Simulation summary

Crystal; Symmetry; Case; Functional; Remark; Result; measured
ordered Sn0.5Ge1.5SiN4; No. 6; O replacing N (O_{N}) (site 7 of 8), site fraction 1/16; r2SCAN; -; "unit-cell edge length a 8.026 Å; b 3.082 Å; lattice constant c 8.109 Å; doped-site bond distance d_avg, averaged over the 3 nearest neighbours 1.917 Å; volumetric strain based on volume per atom 1.766 %"; -
IrPt2PdSi4; No. 6; -; PBEsol; -; "unit-cell edge length a 5.494 Å; b 3.541 Å; lattice constant c 5.989 Å"; -
NaCl-type strontium sulfide; -; -; PBEsol; -; "unit-cell edge length a 5.978 Å; density 3.722 g/cm^3; average nearest-neighbour interatomic distance 2.989 Å; avg. distance from S to its 6 NNs 2.989 Å"; a = 6.015 Å, density 3.65 g/cm³
tetragonal lead titanate; -; at a pressure of 8 GPa; PBEsol; -; "unit-cell edge length a 3.859 Å; density 8.601 g/cm^3; average nearest-neighbour interatomic distance 2.018 Å; shortest center-to-vertex distance in the Pb coordination polyhedron 2.566 Å; first-shell Pb bond distance (max.) 2.737 Å"; "PbTiO3 (P4mm) at ambient pressure: density 7.94 g/cm³; PbTiO3 (tetragonal perovskite, P4mm) at ambient pressure: a = 3.9 Å (ceramic, 300 K, powder XRD)"
HfNbO4; No. 166; -; r2SCAN; -; "unit-cell edge length a 3.527 Å; lattice constant c 17.48 Å; density 8.872 g/cm^3; average nearest-neighbour interatomic distance 2.163 Å; shortest center-to-vertex distance in the Hf coordination polyhedron 2.167 Å; first-shell Hf bond distance (max.) 2.195 Å"; -
Au2AgIn; No. 156; -; PBEsol; -; "unit-cell edge length a 3.040 Å; lattice constant c 9.112 Å; density 14.04 g/cm^3; average nearest-neighbour interatomic distance 2.857 Å"; -
ordered In0.5Ga0.5As0.5Sb0.5; No. 99; -; r2SCAN; -; "unit-cell edge length a 3.861 Å; lattice constant c 6.978 Å; density 6.086 g/cm^3; average nearest-neighbour interatomic distance 2.660 Å"; -
AuPd2InSn2; No. 164; -; PBEsol; -; "unit-cell edge length a 4.584 Å; lattice constant c 6.387 Å; density 10.89 g/cm^3; average nearest-neighbour interatomic distance 2.791 Å"; -
kotulskite (PdTe); P63/mmc; -1.2% uniaxial strain along [0001]; PBEsol; -; "unit-cell edge length a 4.175 Å; lattice constant c 5.546 Å; density 9.283 g/cm^3; average nearest-neighbour interatomic distance 2.777 Å; shortest center-to-vertex distance in the Te coordination polyhedron 2.781 Å; first-shell Te bond distance (max.) 2.781 Å"; "unstrained PdTe (NiAs type, P63/mmc): a = 4.14 Å; unstrained PdTe (kotulskite, nickeline type, P63/mmc): density 9.18 g/cm³"
TiTaMo2Si8; No. 21; -; r2SCAN; -; "unit-cell edge length a 8.351 Å; b 8.539 Å; lattice constant c 4.668 Å"; -
2H graphite (carbon); -; +1% biaxial strain parallel to (0001); rev-vdW-DF2; -; "unit-cell edge length a 2.490 Å; lattice constant c 6.591 Å; density 2.255 g/cm^3; average nearest-neighbour interatomic distance 1.437 Å; shortest center-to-vertex distance in the C coordination polyhedron 1.437 Å; first-shell C bond distance (max.) 1.437 Å"; "unstrained C (graphite, P63/mmc): a = 2.461, c = 6.708 Å (288 K, natural specimen, X-ray diffraction); unstrained C (hexagonal, P63/mmc): density 2.25 g/cm³ (293 K)"
TaNbCN; P3m1; -; PBEsol; -; "unit-cell edge length a 3.243 Å; lattice constant c 5.850 Å; density 9.345 g/cm^3; average nearest-neighbour interatomic distance 2.018 Å"; -
paramelaconite (Cu4O3); -; -; LDA; -; "unit-cell edge length a 5.731 Å; lattice constant c 9.710 Å; density 6.294 g/cm^3; average nearest-neighbour interatomic distance 1.839 Å; shortest center-to-vertex distance in the O coordination polyhedron 1.809 Å; first-shell O bond distance (max.) 1.950 Å"; a = 5.84, c = 9.93 Å (paramelaconite, tetragonal), density 6.04 g/cm³ (paramelaconite, tetragonal)
WMoO5; No. 38; -; PBEsol; -; "unit-cell edge length a 3.786 Å; b 3.740 Å; lattice constant c 12.96 Å; density 6.512 g/cm^3; average nearest-neighbour interatomic distance 1.898 Å"; -
ordered GaP0.5Sb0.25As0.25; No. 82; -; r2SCAN; -; "unit-cell edge length a 5.678 Å; lattice constant c 11.31 Å"; -
TiSi2O6; No. 21; -2% biaxial strain parallel to (001); PBE; -; "unit-cell edge length a 5.075 Å; b 9.302 Å; lattice constant c 5.999 Å; density 2.346 g/cm^3; average nearest-neighbour interatomic distance 1.645 Å; shortest center-to-vertex distance in the Si coordination polyhedron 1.619 Å"; -
Li2TiMoO6; P4/mmm; -; PBE; -; "unit-cell edge length a 3.851 Å; lattice constant c 7.735 Å; density 3.672 g/cm^3; average nearest-neighbour interatomic distance 1.990 Å"; -
rhombohedral aluminum fluoride; -; -; PBEsol; doubtful; unit-cell edge length a 4.940 Å; a = 4.92, c = 12.48 Å (D0_14)
NaCl-type barium telluride; -; -; PBEsol; -; "unit-cell edge length a 6.949 Å; density 5.244 g/cm^3; average nearest-neighbour interatomic distance 3.474 Å; shortest center-to-vertex distance in the Te coordination polyhedron 3.474 Å; first-shell Te bond distance (max.) 3.474 Å"; a = 6.99 Å (rock-salt, 298 K), density 5.13 g/cm³ (298 K)
B3N2As; No. 119; -; PBEsol; -; "unit-cell edge length a 2.830 Å; lattice constant c 12.13 Å; density 4.627 g/cm^3; average nearest-neighbour interatomic distance 1.698 Å; shortest center-to-vertex distance in the As coordination polyhedron 1.950 Å; first-shell As bond distance (max.) 1.950 Å"; -
ordered Si0.5Ge0.25Sn0.25; No. 115; +2% biaxial strain parallel to (001); PBEsol; -; "unit-cell edge length a 4.156 Å; lattice constant c 5.691 Å; density 4.181 g/cm^3; average nearest-neighbour interatomic distance 2.490 Å; shortest center-to-vertex distance in the Ge coordination polyhedron 2.460 Å; first-shell Ge bond distance (max.) 2.460 Å"; -
rock-salt HfN; Fm-3m; at 12 GPa; PBEsol; -; "unit-cell edge length a 4.434 Å; density 14.67 g/cm^3; average nearest-neighbour interatomic distance 2.217 Å; shortest center-to-vertex distance in the N coordination polyhedron 2.217 Å; first-shell N bond distance (max.) 2.217 Å; volume strain εV -3.711 %"; "HfN (Fm-3m) at ambient pressure: density 13.8 g/cm³; HfN (cubic, Fm-3m) at ambient pressure: a = 4.526 Å"
half-Heusler DyNiSb; -; -; PBEsol; -; unit-cell edge length a 6.266 Å; a = 6.298 Å (MgAgAs type (half-Heusler))
zinc-blende aluminum antimonide; -; at a pressure of 2 GPa; PBEsol; -; "unit-cell edge length a 6.085 Å; density 4.384 g/cm^3; average nearest-neighbour interatomic distance 2.635 Å; shortest center-to-vertex distance in the Al coordination polyhedron 2.635 Å; first-shell Al bond distance (max.) 2.635 Å; volume strain εV -3.386 %"; AlSb (F-43m) at ambient pressure: a = 6.14 Å (300 K), density 4218 kg/m³ (298 K)
rutile germanium dioxide; No. 136; +0.5% biaxial strain parallel to (001); PBEsol; -; "unit-cell edge length a 4.444 Å; lattice constant c 2.874 Å; density 6.122 g/cm^3; average nearest-neighbour interatomic distance 1.882 Å; shortest center-to-vertex distance in the O coordination polyhedron 1.882 Å; first-shell O bond distance (max.) 1.927 Å"; "unstrained GeO2 (rutile, P42/mnm): a = 4.39, c = 2.86 Å; unstrained GeO2 (α, tetragonal, P42/mnm): density 6.239 g/cm³ (293 K)"
SrZnSbF; No. 129; -; PBEsol; -; "unit-cell edge length a 4.259 Å; lattice constant c 9.323 Å; density 5.768 g/cm^3; average nearest-neighbour interatomic distance 2.603 Å"; -
ordered In0.75Ga0.25P; No. 38; Sn replacing Ga (Sn_{Ga}), -0.75% biaxial strain in the (001) plane, 1/4 doping; PBEsol; -; "unit-cell edge length a 4.048 Å; b 8.100 Å; lattice constant c 11.81 Å; doped-site bond distance d_avg, averaged over the 4 nearest neighbours 2.599 Å; volumetric strain based on volume per atom 1.517 %"; -
MgSiS3; -; sheet, two layers, turned 180°, S over S; rev-vdW-DF2; -; "unit-cell edge length a 3.445 Å; average nearest-neighbour interatomic distance 2.375 Å; z_max − z_min of the atomic positions 15.58 Å; center-to-center interlayer distance 9.556 Å"; -
hcp Hf; P63/mmc; +1% biaxial strain in the (0001) plane; PBEsol; -; "unit-cell edge length a 3.191 Å; lattice constant c 4.964 Å; density 13.54 g/cm^3; average nearest-neighbour interatomic distance 3.091 Å; shortest center-to-vertex distance in the Hf coordination polyhedron 3.091 Å; first-shell Hf bond distance (max.) 3.191 Å"; "unstrained Hf (P63/mmc): density 13.4 g/cm³ (298 K); unstrained Hf (α, hcp, P63/mmc): a = 3.206, c = 5.087 Å (298 K)"
AlB2-type zirconium diboride; -; -; PBEsol; -; "unit-cell edge length a 3.155 Å; lattice constant c 3.506 Å; density 6.199 g/cm^3; average nearest-neighbour interatomic distance 2.057 Å; shortest center-to-vertex distance in the B coordination polyhedron 1.822 Å; first-shell B bond distance (max.) 1.822 Å"; a = 3.17, c = 3.532 Å (polycrystal, X-ray diffraction), density 6.11 g/cm³ (theoretical (fully dense))
AgAl5; P2/m; -; PBEsol; -; "unit-cell edge length a 4.776 Å; b 2.894 Å; lattice constant c 7.077 Å; density 4.123 g/cm^3; average nearest-neighbour interatomic distance 2.786 Å; lattice angle β of the conventional cell 91.13 deg"; -
ordered Hf0.75Zr0.25O2; No. 10; -; PBE; -; "unit-cell edge length a 4.881 Å; b 3.246 Å; lattice constant c 9.768 Å"; -